formula, source, volume of the unit cell
"YWB4 (Pbam, 24 atoms per cell, diffraction)", measured, "253.3 Å³, or 10.55 Å³ per atom"